Computed values

When amblygonite (LiAl(PO<sub>4</sub>)F) is calculated with r2SCAN shifted to the HSE06 gap, the n(0) is 1.57, the optical dielectric constant is 2.45, the optical constant n at 589 nm is 1.57, the static electronic birefringence is 0.015, the optical anisotropy Δn (589 nm) is 0.015 and the Abbe number is 100. When it is measured, the refractive index is 1.6 (amblygonite, at 589 nm, natural mineral) and the size of the birefringence is 0.03 (amblygonite, single crystal, at 589 nm).
We ran r2SCAN+U shifted to the HSE06 gap on PbMgNiF<sub>6</sub> (P-31c) and found that its n(0) is 1.57, its optical dielectric constant is 2.48, its optical constant n at 589 nm is 1.59, its static electronic birefringence is 0.006, its optical anisotropy Δn (589 nm) is 0.006 and its Abbe number is 50.
When PbInNpCl<sub>6</sub> (P-31c) is calculated with r2SCAN+rVV10 shifted to the HSE06 gap, the n(0) is 1.86, the optical dielectric constant is 3.45, the optical constant n at 589 nm is 1.90, the static electronic birefringence is 0.068, the optical anisotropy Δn (589 nm) is 0.076 and the Abbe number is 26.
We ran r2SCAN+rVV10 shifted to the HSE06 gap on FrNa<sub>2</sub>NbSe<sub>4</sub> (I-42m) and found that its n(0) is 2.21, its optical dielectric constant is 4.88, its optical constant n at 589 nm is 2.42, its static electronic birefringence is 0.004, its optical anisotropy Δn (589 nm) is 0.011 and its direct optical absorption onset E<sub>onset</sub> at 1 μm⁻¹ is 2.57 eV.
When C<sub>12</sub>H<sub>16</sub>Cs<sub>2</sub>N<sub>12</sub>O<sub>16</sub>Zn (C2/m) is calculated with r2SCAN+rVV10 shifted to the HSE06 gap, the n(0) is 1.66, the optical dielectric constant is 2.76, the optical constant n at 589 nm is 1.68, the static electronic birefringence is 0.312, the optical anisotropy Δn (589 nm) is 0.333 and the Abbe number is 44.
When Na<sub>2</sub>SiO<sub>3</sub> (Cmc2<sub>1</sub>) is calculated with r2SCAN shifted to the HSE06 gap, the n(0) is 1.51, the optical dielectric constant is 2.29, the optical constant n at 589 nm is 1.53, the static electronic birefringence is 0.013, the optical anisotropy Δn (589 nm) is 0.014 and the Abbe number is 64. Measurements on it find a refractive index of 1.52 (orthorhombic, single listed value).
We ran r2SCAN+rVV10 shifted to the HSE06 gap on r-BN (R3m) and found that its n(0) is 1.94, its optical dielectric constant is 3.76, its optical constant n at 589 nm is 1.98, its static electronic birefringence is 0.370, its optical anisotropy Δn (589 nm) is 0.400 and its Abbe number is 35. Measurements on BN (4-coordinated) find a refractive index of 2.117 (at 589 nm). Measurements on BN (hexagonal layered (hBN), P63/mmc) find a size of the birefringence of 0.9 (single crystal, at 250 nm, optically negative, imaging spectroscopic ellipsometry). Measurements on BN (zincblende, F-43m) find an electronic permittivity of 4.46 (300 K).
When GaPOS<sub>3</sub> (P1) is calculated with r2SCAN shifted to the HSE06 gap, the n(0) is 2.13, the optical dielectric constant is 4.56, the optical constant n at 589 nm is 2.21, the static electronic birefringence is 0.239, the optical anisotropy Δn (589 nm) is 0.276 and the Abbe number is 21.
When Y<sub>10</sub>Ta<sub>4</sub>O<sub>25</sub> (Pm) is calculated with r2SCAN shifted to the HSE06 gap, the n(0) is 2.01, the optical dielectric constant is 4.04, the optical constant n at 589 nm is 2.05, the static electronic birefringence is 0.025, the optical anisotropy Δn (589 nm) is 0.027 and the Abbe number is 39.
When C<sub>11</sub>H<sub>12</sub>O<sub>6</sub> (P-1) is calculated with r2SCAN+rVV10 shifted to the HSE06 gap, the n(0) is 1.73, the optical dielectric constant is 3.00, the optical constant n at 589 nm is 1.78, the static electronic birefringence is 0.338, the optical anisotropy Δn (589 nm) is 0.406 and the Abbe number is 19.
We ran r2SCAN shifted to the HSE06 gap on BaHfSi3O9 (P-6c2) and found that its n(0) is 1.66, its optical dielectric constant is 2.74, its optical constant n at 589 nm is 1.67, its static electronic birefringence is 0.003, its optical anisotropy Δn (589 nm) is 0.002 and its Abbe number is 66.
We ran r2SCAN+rVV10 shifted to the HSE06 gap on Si<sub>2</sub>TeSe<sub>3</sub> (Cm) and found that its n(0) is 2.38, its optical dielectric constant is 5.69, its optical constant n at 589 nm is 2.54, its static electronic birefringence is 0.342, its optical anisotropy Δn (589 nm) is 0.404 and its direct optical absorption onset E<sub>onset</sub> at 1 μm⁻¹ is 2.73 eV.
We ran r2SCAN+rVV10 shifted to the HSE06 gap on CsNaTlBr<sub>3</sub> (P2<sub>1</sub>/m) and found that its n(0) is 1.88, its optical dielectric constant is 3.52, its optical constant n at 589 nm is 1.94, its static electronic birefringence is 0.070, its optical anisotropy Δn (589 nm) is 0.083 and its Abbe number is 20.
We ran r2SCAN shifted to the HSE06 gap on Li<sub>6</sub>VO<sub>5</sub>Cl (F-43m) and found that its n(0) is 1.76, its optical dielectric constant is 3.11, its optical constant n at 589 nm is 1.79, its Abbe number is 35, its direct optical absorption onset E<sub>onset</sub> at 1 μm⁻¹ is 5.06 eV and its calculated absorption onset energy minus bandgap is 0.04 eV.
We ran r2SCAN+rVV10 shifted to the HSE06 gap on Cs<sub>3</sub>Zn(NO<sub>3</sub>)I<sub>4</sub> (Pnma) and found that its n(0) is 1.80, its optical dielectric constant is 3.23, its optical constant n at 589 nm is 1.84, its static electronic birefringence is 0.051, its optical anisotropy Δn (589 nm) is 0.055 and its Abbe number is 28.
When C32H28MnO10 (P-1) is calculated with r2SCAN+rVV10 shifted to the HSE06 gap, the n(0) is 1.81, the optical dielectric constant is 3.27, the optical constant n at 589 nm is 1.89, the static electronic birefringence is 0.277, the optical anisotropy Δn (589 nm) is 0.348 and the direct optical absorption onset E<sub>onset</sub> at 1 μm⁻¹ is 3.03 eV.